First-principles data

DFT-r2SCAN run on CdMg2TeSe2 in Cmc21 finished: enthalpy of formation = -1.13 eV/atom
DFT-r2SCAN run on Bi3Sc6TeSe2 in C2/m finished: enthalpy of formation = -1.22 eV/atom
r2SCAN+rVV10 run on cristobalite-type BPO4 in I-4 finished: enthalpy of formation = -2.52 eV/atom
PET-OMat-S (machine-learned potential) run on FeCo3Se4S4 in C2/m (remark: doubtful: it includes the strain energy of another functional's geometry) finished: enthalpy of formation = -0.29 eV/atom
DFT-HSE06 run on AgIBr4 in C2/c finished: enthalpy of formation = -0.19 eV/atom
r2SCAN+rVV10 run on Al4Sb3As in P-43m finished: enthalpy of formation = -0.30 eV/atom
DFT-r2SCAN run on sodium scandium selenide Na5Sc3Se4 in P-3m1 finished: enthalpy of formation = -1.20 eV/atom
DFT-r2SCAN run on NaSmP4O12 in P21/c finished: enthalpy of formation = -2.65 eV/atom
r2SCAN+rVV10 run on Sr3Ga2 intermetallic in I4/mmm finished: enthalpy of formation = -0.35 eV/atom
PET-OMAD-S (machine-learned potential) run on Nb5V5Pd2 intermetallic in Pmmm, 1/1 SL finished: enthalpy of formation = -0.02 eV/atom
DFT-r2SCAN run on Hg3AsS4Cl in P63mc finished: enthalpy of formation = -0.33 eV/atom
DFT-r2SCAN run on KNaO2H2 in I4/mcm finished: enthalpy of formation = -1.43 eV/atom
DFT-HSE06 run on HfZrInGa intermetallic in P4mm (remark: doubtful: it includes the strain energy of another functional's geometry) finished: enthalpy of formation = -0.44 eV/atom
DFT (LDA) run on SnCu2CdTe3Se in Cm (remark: doubtful: it includes the strain energy of another functional's geometry) finished: enthalpy of formation = -0.18 eV/atom
DFT-r2SCAN run on palladium gold telluride Pd8AuTe2 in C2/m finished: enthalpy of formation = -0.22 eV/atom
PBE0 run on gamma-Si3N4 in Fd-3m finished: enthalpy of formation = -1.05 eV/atom; vs experimental value: formation enthalpy -776 kJ/mol (powder, oxide melt drop solution calorimetry)
DFT-r2SCAN run on copper beryllium gallium selenide CuBe2GaSe4 in I-4 finished: enthalpy of formation = -0.74 eV/atom
DFT-r2SCAN run on TcTa2K3O8F in Cmcm finished: enthalpy of formation = -2.64 eV/atom
PBEsol+SOC run on SrPdSb in P63/mmc (remark: doubtful: it includes the strain energy of another functional's geometry) finished: enthalpy of formation = -0.88 eV/atom
DFT-PBEsol run on strontium iridium hydride Sr2IrH5 in I4mm finished: enthalpy of formation = -0.65 eV/atom
DFT-r2SCAN run on ruthenium platinum phosphide RuPtP in Pnma finished: enthalpy of formation = -0.57 eV/atom
r2SCAN+rVV10 run on yttrium zirconium germanide YZrGe2 in Cmcm finished: enthalpy of formation = -0.88 eV/atom
DFT-r2SCAN run on Ag5Al4 in C2/m finished: enthalpy of formation = -0.02 eV/atom
DFT-r2SCAN run on scandium tantalum nitride ScTaN2 in R-3m, spin polarisation off finished: enthalpy of formation = -1.72 eV/atom
DFT (LDA) run on CuHfSiAs in P4/nmm finished: enthalpy of formation = -0.62 eV/atom
r2SCAN+rVV10 run on PdCu2Sb2 in C2/m finished: enthalpy of formation = -0.18 eV/atom
MS-B86bl run on titanium molybdenum silicide TiMo3Si8 in Pm (remark: doubtful: it includes the strain energy of another functional's geometry) finished: enthalpy of formation = -0.38 eV/atom
DFT-r2SCAN run on Lu6TeO12 in R-3 finished: enthalpy of formation = -3.36 eV/atom
DFT-r2SCAN run on PtAu4Mg4 intermetallic in I4/mmm finished: enthalpy of formation = -0.55 eV/atom
DFT-r2SCAN run on Ra2LuB2O6Cl in P21/m finished: enthalpy of formation = -3.13 eV/atom
DFT-r2SCAN run on HfIr6Ga5 intermetallic in Immm finished: enthalpy of formation = -0.57 eV/atom
r2SCAN+rVV10 run on Na2RbAsS4 in I-42m finished: enthalpy of formation = -0.97 eV/atom